Computed values

Within HSEsol, tetragonal Al₃Co₄Ge (P4/mmm) (at 10 GPa) is found to have a calculated E_gap of 0.0 eV. Within optB86b-vdW, an orthorhombic TiSi₂C₃(100) slab (Imm2) (9.4 Å film) is found to have a calculated E_gap of 0.8 eV. Within HSE06, monoclinic ZrLa₂O₅ (C2/c) is found to have a calculated E_gap of 4.8 eV. When GeS2 (phase not stated) is measured, the band gap is 3.4 eV. tetragonal GeS₂ (I4̄2d) was studied in GLLB-SC, where its calculated E_gap equals 4.2 eV. hexagonal SnGaV₄N₂ (P6̄m2) was studied in r2SCAN, where its calculated E_gap equals 0.0 eV. When Zr2N2S (P63/mmc) is measured, the optical gap is 2.9 eV (film, nanostructure, 99 nm, ellipsometry). Within HSE06, beta-Zr₂N₂S is found to have a calculated E_gap of 1.4 eV. Within r2SCAN, monoclinic Bi₂GaInAu₄ (P2/m) is found to have a calculated E_gap of 0.0 eV. monoclinic Fe₃MnP₂ (Pm) was studied in r2SCAN, where its calculated E_gap equals 0.0 eV. In the lab, Ag2SO4 (orthorhombic, Fddd) shows a band gap of 3.86 eV (powder, 300 K, UV-vis-NIR diffuse reflectance). Within r2SCAN, tetragonal Ag₂SO₄ (I4̄2m) is found to have a calculated E_gap of 1.3 eV. When unstrained SnSe (orthorhombic GeS type, Pnma) is measured, the band gap is 0.9 eV. Within LDA (VWN), α-SnSe (+2.4% shear strain between [100] and [010]) is found to have a calculated E_gap of 0.6 eV. Experimentally, unstrained HgS (hexagonal, P3121) has a band gap of 2.0 eV (300 K). cinnabar (HgS) (-0.75% uniaxial strain along [0001]) was studied in HSE06+D3(BJ), where its calculated E_gap equals 2.3 eV. triclinic C₁₁H₁₈N₆ (P1̄) was studied in r2SCAN+rVV10, where its calculated E_gap equals 4.8 eV. Within vdW-DF2, MnFe2CoNi (Fmm2) (+1% uniaxial strain along [010]) is found to have a calculated E_gap of 0.0 eV. Within HSE06, GdTaS4 (C2/c) is found to have a calculated E_gap of 1.0 eV. Within r2SCAN+rVV10, CsLaCdPo3 (Cmcm) is found to have a calculated E_gap of 1.5 eV. Within PBE0-1/3, SiBr4 (I-43m) is found to have a calculated E_gap of 7.0 eV.